{"compound": "Al2B3N5", "space_group": "I-4m2, tetragonal", "system": "under 4 GPa", "method": "DFT-r2SCAN", "lowest optical phonon frequency at Γ (imaginary shown as negative) [cm^-1]": 222.4, "direction-averaged optical dielectric constant": 4.493, "polarization-averaged long-wavelength refractive index": 2.120, "birefringence Δn (ne − no)": -0.016}
{"compound": "PbNb2GaSb2 (lead niobium gallium antimonide)", "space_group": "P-4m2, tetragonal", "method": "DFT-PBEsol", "lowest optical phonon frequency at Γ (imaginary shown as negative) [cm^-1]": 76.85}
{"compound": "B20 ReSi", "method": "MACE-MPA-0 (machine-learned potential)", "lowest optical phonon frequency at Γ (imaginary shown as negative) [cm^-1]": 114.8}
{"compound": "Bi2Br2STe", "space_group": "P3m1, trigonal", "system": "constrained to the Bi2STeCl2 lattice", "method": "r2SCAN+D3(BJ)", "lowest optical phonon frequency at Γ (imaginary shown as negative) [cm^-1]": 25.69}
{"compound": "BaCu2NSi2", "space_group": "I4/mmm, tetragonal", "method": "DFT-HSE06", "lowest optical phonon frequency at Γ (imaginary shown as negative) [cm^-1]": 103.6}
{"compound": "NaAl2BiO6 (sodium aluminum bismuth oxide)", "space_group": "R3, rhombohedral", "system": "constrained to the NaTi2BiO6 lattice", "method": "DFT-r2SCAN", "lowest optical phonon frequency at Γ (imaginary shown as negative) [cm^-1]": 133.7}
{"compound": "BrLiSZn", "space_group": "P3m1, trigonal", "method": "DFT-PBEsol", "lowest optical phonon frequency at Γ (imaginary shown as negative) [cm^-1]": 49.54, "direction-averaged optical dielectric constant": 4.357, "directionally averaged lattice thermal conductivity κL at 300 K [W/(m K)]": 7.002, "lattice thermal conductivity perpendicular to the c axis at 300 K [W/(m K)]": 8.341, "c-axis component of the lattice thermal conductivity tensor at 300 K [W/(m K)]": 4.324, "average κL at 300 K (isotopically pure) [W/(m K)]": 7.195}
{"compound": "LiCd2GaS4", "space_group": "I-42m", "system": "-1.5% biaxial strain in the (001) plane", "method": "DFT-r2SCAN", "lowest optical phonon frequency at Γ (imaginary shown as negative) [cm^-1]": 67.90}
{"compound": "Au2Cu2O4PbSn", "space_group": "C2, monoclinic", "method": "DFT-r2SCAN", "lowest optical phonon frequency at Γ (imaginary shown as negative) [cm^-1]": 27.54}
{"compound": "C3S2", "space_group": "Cmce", "system": "at 1 GPa", "method": "r2SCAN+D3(BJ)", "lowest optical phonon frequency at Γ (imaginary shown as negative) [cm^-1]": 34.21}
{"compound": "CdSiP2", "space_group": "I-42d", "method": "DFT-r2SCAN", "lowest optical phonon frequency at Γ (imaginary shown as negative) [cm^-1]": 69.37, "directionally averaged lattice thermal conductivity κL at 300 K [W/(m K)]": 12.87, "lattice thermal conductivity perpendicular to the c axis at 300 K [W/(m K)]": 13.21, "c-axis component of the lattice thermal conductivity tensor at 300 K [W/(m K)]": 12.18, "average κL at 300 K (isotopically pure) [W/(m K)]": 13.25, "experiment": "thermal conductivity 13.6 W/(m K) (295 K), thermal conductivity 13.6 W/(m K) (chalcopyrite, single crystal)"}
{"compound": "KAuO2", "space_group": "Cmcm", "system": "-0.75% biaxial strain in the (001) plane", "method": "DFT-PBEsol", "lowest optical phonon frequency at Γ (imaginary shown as negative) [cm^-1]": 84.46, "direction-averaged optical dielectric constant": 3.604, "polarization-averaged long-wavelength refractive index": 1.898}
{"compound": "Pb6SSe5", "space_group": "C2/m, monoclinic", "system": "(100) in-plane biaxial strain of -0.5%", "method": "PET-OMat-S (machine-learned potential)", "lowest optical phonon frequency at Γ (imaginary shown as negative) [cm^-1]": 15.44}
{"compound": "hexagonal Si2V", "method": "DFT-r2SCAN", "lowest optical phonon frequency at Γ (imaginary shown as negative) [cm^-1]": 158.5}
{"compound": "LiIrO2 (lithium iridium oxide)", "space_group": "P-3m1, trigonal", "method": "DFT (LDA)", "lowest optical phonon frequency at Γ (imaginary shown as negative) [cm^-1]": -194.1, "direction-averaged optical dielectric constant": 6.390, "polarization-averaged long-wavelength refractive index": 2.528, "birefringence Δn (ne − no)": -0.654}
{"compound": "CsRb3K2Tl2Te4", "space_group": "Pm", "method": "PET-OMat-S (machine-learned potential)", "lowest optical phonon frequency at Γ (imaginary shown as negative) [cm^-1]": 14.02}